Formula  Symmetry  System  Method  Remark  Result  experimental value
Cs$_{3}$Mg$_{2}$GeBr$_{9}$  P$\bar{3}$m1  -  r2SCAN+rVV10  -  electron density of states mass 0.35 m_e; effective density of conduction states at 300 K 5.3e+18 per cm³; distance to the next conduction band 0.90 eV; hole mass 1.8 m_e; hole density of states mass 4.3 m_e; effective density of valence states at 300 K 2.2e+20 per cm³  -
BeCdSn$_{2}$P$_{4}$  I$\bar{4}$  -  r²SCAN  -  mean electron mass 0.27 m_e  -
HoFe2Al  P63/mmc  -  r²SCAN  4f moments left out  net moment 0.0 μB/atom  -
Y$_{3}$Fe$_{2}$Sn$_{4}$  P$\bar{1}$  -  r²SCAN  -  plasma frequency 1.72 eV; rms Fermi velocity 2.70 ×10⁵ m/s; resistivity times mean free path 47.0 ×10⁻¹⁶ Ω m²; lowest plasma frequency 1.52 eV; highest plasma frequency 1.96 eV; resistivity times mean free path along best axis 38.2 ×10⁻¹⁶ Ω m²  -
Au (111) on top of SnS (100)  -  -  r2SCAN+rVV10 with HSE06 band edges  this method failed a lab check: a barrier's change between two metals on one substrate  electron barrier 0.713 eV; hole barrier 0.516 eV  -
TlIn(CO$_{3}$)$_{2}$  C2/c  -  r²SCAN  -  shear modulus 17.7 GPa; Young's modulus 48.2 GPa; Poisson ratio 0.36; density 5.46 g/cm³; hydrostatic bulk modulus 49.0 GPa; universal anisotropy index 11  -
Y$_{3}$BiSe  Pnma  -  r2SCAN+rVV10  -  plasma frequency 1.81 eV; rms Fermi velocity 2.66 ×10⁵ m/s; resistivity times mean free path 42.1 ×10⁻¹⁶ Ω m²; lowest plasma frequency 1.10 eV; highest plasma frequency 2.17 eV; resistivity times mean free path along best axis 30.9 ×10⁻¹⁶ Ω m²  -
Ac$_{4}$O$_{4}$Se$_{3}$  Amm2  -  r²SCAN  -  energy above hull 0.0 meV/atom; cohesive energy 6.10 eV/atom; density 7.80 g/cm³; formation energy with spin-orbit coupling -3.096 eV/atom  -
Cs$_{4}$AgI$_{3}$  Cmmm  -  r2SCAN+rVV10  -  energy above hull 94 meV/atom; cohesive energy 2.59 eV/atom; density 3.81 g/cm³; formation energy with spin-orbit coupling -1.247 eV/atom  -
Lu$_{3}$Pd$_{4}$  I4/mmm  -  r2SCAN+rVV10  -  energy of formation -0.9 eV/atom  -
Ba$_{2}$GaNbO$_{6}$  Fm$\bar{3}$m  niobium-site titanium (Ti$_\text{Nb}$)  r2SCAN with HSE06 band edges  -  unpaired electrons (charge +1) 0.00; unpaired electrons (charge 0) 1; unpaired electrons (charge -1) 0.00  -
Co$_{6}$AlGe  P4/mmm  -  r²SCAN  -  volume 12 Å³/atom  -
Rb$_{4}$Ce$_{3}$HfSe$_{8}$  R$\bar{3}$m  -  r2SCAN+rVV10  -  plasma frequency 1.07 eV; rms Fermi velocity 1.69 ×10⁵ m/s; resistivity times mean free path 77.5 ×10⁻¹⁶ Ω m²; lowest plasma frequency 0.91 eV; highest plasma frequency 1.14 eV; resistivity times mean free path along best axis 67.5 ×10⁻¹⁶ Ω m²  -
As2 K3 S8 Sm1  C2/c, monoclinic  -  RPBE  -  volume 32 Å³/atom  volume 27.49 Å³/atom (220 K, diffraction)
TiMnGe  P$\bar{6}$2m  -  r²SCAN  -  interband ε2 (0.5 eV) 38; interband ε2 (0.75 eV) 32; interband ε2 (1 eV) 29; interband ε2 (1.25 eV) 26; interband ε2 (1.5 eV) 23; interband ε2 (2 eV) 25  -
CTi2  P-3m1  -  SevenNet-0 (machine-learned potential)  -  bulk modulus 123 GPa  -
CaSb2F8  C2/m  -  HSE  -  electronic permittivity 2.50; refractive index 1.58; birefringence 0.078; reflectance below the gap 0.051; electronic polarisability 13.6 Å³ per formula unit  -
BiOCl (001)–TiAl (101) interface  -  -  r2SCAN+rVV10  -  spacing 2.26 Å  -
LaMg$_{3}$Pd$_{2}$  C2/m  -  r²SCAN  -  unscreened plasma energy of free electrons 3.82 eV; least unscreened plasma energy over polarisations 3.29 eV; lowest plasmon 10.61 eV; plasmonic quality −ε1/ε2 at 633 nm 1.1; sunlight absorbed by an opaque piece 30 %; daylight through a 10 nm film 38 %  -
ordered Sc$_{3.5}$Ga$_{1.5}$N  Cmmm  -  r²SCAN  -  resistivity times mean free path along worst axis 40.6 ×10⁻¹⁶ Ω m²  -
L12 ScIn$_{3}$  -  -  r²SCAN  -  plasma frequency 6.17 eV; rms Fermi velocity 7.92 ×10⁵ m/s; resistivity times mean free path 11.4 ×10⁻¹⁶ Ω m²  -
ZrCo$_{3}$B  Pm$\bar{3}$m  -  HSE  -  density of states within about 0.2 eV of the Fermi level 0.073 states/eV per atom; shear modulus (Hill average) 114.2 GPa; Young's modulus (Hill average) 295.5 GPa; elastic constant C11 461.8 GPa; elastic constant C12 127.9 GPa; elastic constant C44 88.17 GPa  -
CaMgF$_{4}$  C2/c  -  r²SCAN  -  distance to the next valence band 0.03 eV  -
CoGa$_{2}$F$_{9}$  C2/m  -  r2SCAN+U  -  log moment slope with log volume 0.00; hydrostatic bulk modulus 109 GPa  -